Simulation summary

Task: estimate the PBEsol+DMFT result for Ni7Li3Cu2 in Pmm2.
Answer: Sommerfeld coefficient γ 80.02 mJ/(mol K²)

Task: estimate the PBEsol+DMFT result for Heusler ZrPd$_2$In.
Answer: Sommerfeld coefficient γ 6.536 mJ/(mol K²)

Task: estimate the DFT (r2SCAN) result for Sc4Zr5 in I4/mmm.
Answer: energy above the ground-state hull 78 meV/atom, cohesion energy 4.89 eV atom⁻¹, N(E$_F$) 1.35 per eV per atom, band-structure Sommerfeld coefficient γ$_{band}$ 28.62 mJ/(mol K²) and density ρ 4.96 g/cc

Q: What does DFT (r2SCAN) give for Y$_4$IrPd$_3$ in P4/mmm?
A: The energy above the ground-state hull is 29 meV/atom, the cohesion energy is 5.38 eV atom⁻¹, the N(E$_F$) is 0.55 per eV per atom, the band-structure Sommerfeld coefficient γ$_{band}$ is 10.32 mJ/(mol K²), the density ρ is 8.56 g/cc and the ΔH$_f$ (incl. SOC) is -0.884 eV atom⁻¹.

Experiment gives HfMo2 (Fd-3m) a formation enthalpy of -19.2 kJ/mol (powder, high-temperature direct synthesis calorimetry). Experiment gives HfMo2 (phase not stated) a density of 11.5 g/cm³ (approximate).
Q: What does DFT (r2SCAN) give for HfMo$_2$ in P6$_3$/mmc?
A: The energy above the ground-state hull is 8 meV/atom, the cohesion energy is 6.03 eV atom⁻¹, the N(E$_F$) is 0.55 per eV per atom, the band-structure Sommerfeld coefficient γ$_{band}$ is 3.87 mJ/(mol K²), the density ρ is 11.43 g/cc and the ΔH$_f$ (incl. SOC) is -0.160 eV atom⁻¹.

Task: estimate the DFT (r2SCAN) result for Tm$_3$Cu$_4$Ge$_4$ in Immm.
Answer: energy above the ground-state hull 0.0 meV/atom, N(E$_F$) 0.19 per eV per atom, band-structure Sommerfeld coefficient γ$_{band}$ 4.8 mJ/(mol K²) and density ρ 9.41 g/cc

Task: estimate the DFT (r2SCAN) result for Sc2Ni2Sn3 in Cmcm.
Answer: energy above the ground-state hull 84 meV/atom, cohesion energy 4.35 eV atom⁻¹, N(E$_F$) 0.51 per eV per atom, band-structure Sommerfeld coefficient γ$_{band}$ 8.33 mJ/(mol K²), density ρ 6.88 g/cc and ΔH$_f$ (incl. SOC) -0.470 eV atom⁻¹

Q: What does DFT (r2SCAN) give for CaIrAl in Pbcm?
A: The energy above the ground-state hull is 35 meV/atom, the cohesion energy is 4.98 eV atom⁻¹, the N(E$_F$) is 0.38 per eV per atom, the band-structure Sommerfeld coefficient γ$_{band}$ is 2.70 mJ/(mol K²), the density ρ is 7.10 g/cc and the ΔH$_f$ (incl. SOC) is -0.695 eV atom⁻¹.

Task: estimate the DFT (r2SCAN) result for MgTiCoIr in F-43m.
Answer: energy above the ground-state hull 27 meV/atom, cohesion energy 5.08 eV atom⁻¹, N(E$_F$) 0.32 per eV per atom, band-structure Sommerfeld coefficient γ$_{band}$ 3.00 mJ/(mol K²), density ρ 9.60 g/cc and ΔH$_f$ (incl. SOC) -0.509 eV atom⁻¹

Q: What does DFT (r2SCAN) give for Sr2CoOsO6 in I4/m?
A: The energy above the ground-state hull is 0.0 meV/atom, the cohesion energy is 5.45 eV atom⁻¹, the N(E$_F$) is 0.20 per eV per atom, the band-structure Sommerfeld coefficient γ$_{band}$ is 4.7 mJ/(mol K²), the density ρ is 7.14 g/cc and the ΔH$_f$ (incl. SOC) is -2.104 eV atom⁻¹.

Task: estimate the PBEsol+DMFT result for IrCu2Ni in I4/mmm (-0.8% biaxial strain in the (100) plane).
Answer: Sommerfeld coefficient γ 23.072 mJ/(mol K²)

Q: What does PBEsol+DMFT give for the (010) surface of Cr4Fe in C2/m (8.0 Å film)?
A: The Sommerfeld coefficient γ is 46.200 mJ/(mol K²).

Q: What does r2SCAN+rVV10 give for ScTe$_2$ in Immm?
A: The energy above the ground-state hull is 56 meV/atom, the cohesion energy is 4.22 eV atom⁻¹, the N(E$_F$) is 0.28 per eV per atom, the band-structure Sommerfeld coefficient γ$_{band}$ is 1.98 mJ/(mol K²), the density ρ is 6.15 g/cc and the ΔH$_f$ (incl. SOC) is -1.144 eV atom⁻¹.

Experiment gives GeS (Pnma) a cohesive energy of 715 kJ/mol (heats of formation). Experiment gives GeS (amorphous) a density of 3.31 g/cm³ (freshly precipitated powder).
Task: estimate the DFT (r2SCAN) result for rock salt GeS in Fm-3m.
Answer: energy above the ground-state hull 163 meV/atom, cohesion energy 3.56 eV atom⁻¹, N(E$_F$) 0.003 per eV per atom, band-structure Sommerfeld coefficient γ$_{band}$ 0.012 mJ/(mol K²) and density ρ 4.43 g/cc

Task: estimate the DFT (r2SCAN) result for Mn6Ru6Ga3Ge in R-3m.
Answer: energy above the ground-state hull 0.0 meV/atom, cohesion energy 4.68 eV atom⁻¹, N(E$_F$) 0.50 per eV per atom, band-structure Sommerfeld coefficient γ$_{band}$ 19.0 mJ/(mol K²) and density ρ 9.42 g/cc

As measured, GdTe3 (Cmcm) has a formation enthalpy of -385.9 kJ/mol (298 K, EMF of concentration cells against a GdTe electrode).
Q: What does r2SCAN+rVV10 give for GdTe3 in Cmcm?
A: The energy above the ground-state hull is 0.0 meV/atom, the cohesion energy is 4.04 eV atom⁻¹, the N(E$_F$) is 0.20 per eV per atom, the band-structure Sommerfeld coefficient γ$_{band}$ is 1.88 mJ/(mol K²), the density ρ is 7.40 g/cc and the ΔH$_f$ (incl. SOC) is -1.086 eV atom⁻¹.

Task: estimate the PET-MAD, harmonic, at constant volume, on a structure that the potential relaxed and DFT didn't result for SrGeO$_2$ in Pbcm.
Answer: harmonic heat capacity at 298 K by a learned potential 83.6 J/(mol K)

Task: estimate the DFT (r2SCAN) result for Ag$_2$Au$_3$In in Pmmn.
Answer: energy above the ground-state hull 48 meV/atom, cohesion energy 3.17 eV atom⁻¹, N(E$_F$) 0.28 per eV per atom, band-structure Sommerfeld coefficient γ$_{band}$ 3.96 mJ/(mol K²), density ρ 14.16 g/cc and ΔH$_f$ (incl. SOC) -0.098 eV atom⁻¹

Q: What does DFT (r2SCAN) give for Ba$_3$Se$_2$Te in P-3m1?
A: The S(298.15 K) is 283.92 J/(mol K).

Q: What does DFT (r2SCAN) give for Ta3W4Cr in P4/mmm?
A: The energy above the ground-state hull is 92 meV/atom, the cohesion energy is 7.41 eV atom⁻¹, the N(E$_F$) is 0.46 per eV per atom, the band-structure Sommerfeld coefficient γ$_{band}$ is 8.72 mJ/(mol K²), the density ρ is 17.21 g/cc and the ΔH$_f$ (incl. SOC) is -0.004 eV atom⁻¹.

Q: What does PBEsol+DMFT give for Co$_4$Si in I4/m?
A: The Sommerfeld coefficient γ is 35.455 mJ/(mol K²).

Task: estimate the DFT (r2SCAN) result for La2CeTbN4 in P2/m.
Answer: energy above the ground-state hull 20 meV/atom, N(E$_F$) 0.41 per eV per atom, band-structure Sommerfeld coefficient γ$_{band}$ 7.76 mJ/(mol K²) and density ρ 7.80 g/cc

Q: What does DFT (r2SCAN) give for Ba2RhGa2 in C2/m?
A: The energy above the ground-state hull is 84 meV/atom, the cohesion energy is 3.54 eV atom⁻¹, the N(E$_F$) is 0.62 per eV per atom, the band-structure Sommerfeld coefficient γ$_{band}$ is 7.30 mJ/(mol K²) and the density ρ is 5.96 g/cc.

Experiment gives RuAl2 (orthorhombic TiSi2 type, Fddd) a heat capacity of 62.01 J/(mol K) (ceramic, 300 K, laser flash).
Task: estimate the DFT (PBEsol) result for RuAl$_2$ in I4/mmm.
Answer: lowest zone-center optical phonon frequency (negative if imaginary) 252.3 cm-1, direction-averaged CLTE at 300 K 8.092 ppm/K, linear thermal expansion coefficient perpendicular to the c axis at 300 K 6.491 ppm/K, α$_c$ at 300 K 11.29 ppm/K, overall Grueneisen parameter (T = 300 K) 1.668 and C$_p$(300 K) 65.22 J/(mol K)

Q: What does r2SCAN, quasi-harmonic to first order, at constant pressure, with the electrons' part, if any give for Mg$_7$Be$_5$Si$_6$O$_{24}$ in P1?
A: The constant-pressure heat capacity C$_p$ at 300 K computed with the r2SCAN functional is 651 J/(mol K).

Task: estimate the a learned potential, harmonic, on a structure that the potential relaxed and DFT didn't result for ordered Hf$_{0.75}$Zr$_{0.25}$C in Pm-3m (element: Hf).
Answer: upper edge divided by lower edge of the lowest-frequency gap in the phonon spectrum computed with a machine-learning force field (1 without a gap) 1.45, zero-point energy from a machine-learned potential 69.0 meV/atom, vibrational entropy at 298 K from a machine-learning potential 37.6 J/(mol K), Hf-projected average phonon frequency ⟨ω⟩ (ML potential) 160 cm-1 and √⟨u²⟩ per Cartesian direction for Hf at T = 298 K (machine-learned force field) 0.046 Å

Task: estimate the DFT (r2SCAN) result for Pt$_2$NiSi in Fmmm.
Answer: energy above the ground-state hull 72 meV/atom, cohesion energy 5.68 eV atom⁻¹, N(E$_F$) 0.26 per eV per atom, band-structure Sommerfeld coefficient γ$_{band}$ 2.44 mJ/(mol K²), density ρ 14.9 g/cc and ΔH$_f$ (incl. SOC) -0.490 eV atom⁻¹

Q: What does PBEsol+DMFT give for Sc$_4$TiSb$_5$ in I4/mmm?
A: The Sommerfeld coefficient γ is 10.23 mJ/(mol K²).

Task: estimate the PET-OMAD-S (machine-learned potential) result for Al$_2$B$_4$N$_5$Sb in R3.
Answer: lowest zone-center optical phonon frequency (negative if imaginary) 217.1 cm-1, direction-averaged CLTE at 300 K 5.405 ppm/K, overall Grueneisen parameter (T = 300 K) 1.158, C$_p$(300 K) 171.2 J/(mol K) and S(298.15 K) 117.97 J/(mol K)

Task: estimate the r2SCAN+rVV10 result for Zr$_2$TaS$_6$ in C2/m.
Answer: energy above the ground-state hull 36 meV/atom, cohesion energy 5.87 eV atom⁻¹, N(E$_F$) 0.29 per eV per atom, band-structure Sommerfeld coefficient γ$_{band}$ 6.21 mJ/(mol K²), density ρ 4.75 g/cc and ΔH$_f$ (incl. SOC) -1.562 eV atom⁻¹

Q: What does DFT (r2SCAN) give for ZrTi$_2$Pd$_3$ in P4/mmm?
A: The energy above the ground-state hull is 84 meV/atom, the cohesion energy is 5.10 eV atom⁻¹, the N(E$_F$) is 0.83 per eV per atom, the band-structure Sommerfeld coefficient γ$_{band}$ is 11.70 mJ/(mol K²) and the density ρ is 8.59 g/cc.

Q: What does r2SCAN+rVV10 give for a-Ge$_9$S$_{20}$Sb$_{15}$Te$_{56}$ (remark: a learned potential made the glass)?
A: The vibrational entropy at 300 K is 5.47 k_B per atom and the ZPE is 23.3 meV/atom.